Q: What does r2SCAN+rVV10 give for Ge₂MgTe₅Zn (P3m1)?
A: The mean atomic volume is 27.9 A^3/atom.

Q: What does r²SCAN give for Sr₂N (strontium subnitride) (R3̄m)?
A: The mean atomic volume is 29.8 A^3/atom.

Task: estimate the r²SCAN result for AgCuHgSnTe₄ (I4̄) ((001) in-plane biaxial strain of +1.5%).
Answer: mean atomic volume 32.6 A^3/atom

Task: estimate the BEEF-vdW result for IrPSb (P2₁/c).
Answer: mean atomic volume 19.1 A^3/atom

Task: estimate the r²SCAN result for CaPdGe3 (P2/m).
Answer: mean atomic volume 20.1 A^3/atom

Q: What does GGA-PBEsol give for BiLaLi₂SSe₃ (Pm)?
A: The mean atomic volume is 23.5 A^3/atom.

Q: What does GGA-PBEsol give for Ga2SeTe2 (Imm2) (at 2 GPa)?
A: The mean atomic volume is 27.1 A^3/atom.

In the lab, Na3SiTe3 (P21/c) shows a volume of 30.87 Å³/atom (diffraction).
Q: What does r²SCAN give for Na₃SiTe₃ (P2₁/c)?
A: The mean atomic volume is 31.2 A^3/atom.

Task: estimate the MACE-MPA-0 (machine-learned potential) result for Au₅GePb (P4/mmm).
Answer: mean atomic volume 20.6 A^3/atom

Q: What does r²SCAN give for BaPbO2 (C2/c)?
A: The mean atomic volume is 20.0 A^3/atom.

Task: estimate the PET-OMAD-S (machine-learned potential) result for ScAlN2 (C2/m).
Answer: mean atomic volume 9.8 A^3/atom

Q: What does LDA give for Cl₆K₂RbSc (R3̄) (+0.5% [112̄0] uniaxial strain)?
A: The mean atomic volume is 29.2 A^3/atom.

Task: estimate the r²SCAN result for GaGeMn₂ (I4mm).
Answer: mean atomic volume 15.7 A^3/atom

Task: estimate the r²SCAN result for Ir₅La₈Sr (C2/m).
Answer: mean atomic volume 33.8 A^3/atom

Task: estimate the r²SCAN result for GaMg₃Pd₃ (R3̄m).
Answer: mean atomic volume 17.1 A^3/atom

Task: estimate the r2SCAN+U+rVV10 result for Cl₆HTlV (P1).
Answer: mean atomic volume 25.4 A^3/atom

Q: What does GGA-PBEsol give for AgAl₂Co (Cmme)?
A: The mean atomic volume is 13.6 A^3/atom.

Task: estimate the r2SCAN+rVV10 result for Fe₄Pd₂Pt₃ (C2/m).
Answer: mean atomic volume 13.9 A^3/atom

Task: estimate the MACE-MPA-0 (machine-learned potential) result for GaLaSi (C2/m).
Answer: mean atomic volume 21.8 A^3/atom

Q: What does r2SCAN+rVV10 give for PaTe (Pm3̄m)?
A: The mean atomic volume is 26.6 A^3/atom.

Task: estimate the GGA-PBEsol result for Cr₃FeMo₂ (R3̄m) (+3% [112̄0] uniaxial strain).
Answer: mean atomic volume 12.5 A^3/atom

Measurements on CsHgSe3Y (Cmcm) find a volume of 30.65 Å³/atom (153 K, diffraction).
Q: What does HSE06 give for CsHgSe₃Y (Cmcm)?
A: The mean atomic volume is 32.2 A^3/atom.

Q: What does r2SCAN+rVV10 give for Al₂O₅Sn₂ (P2/c)?
A: The mean atomic volume is 13.2 A^3/atom.

Q: What does GGA-PBEsol give for Fe₇Ge₆Zr₄ (Im3̄m) (remark: doubtful)?
A: The mean atomic volume is 14.1 A^3/atom.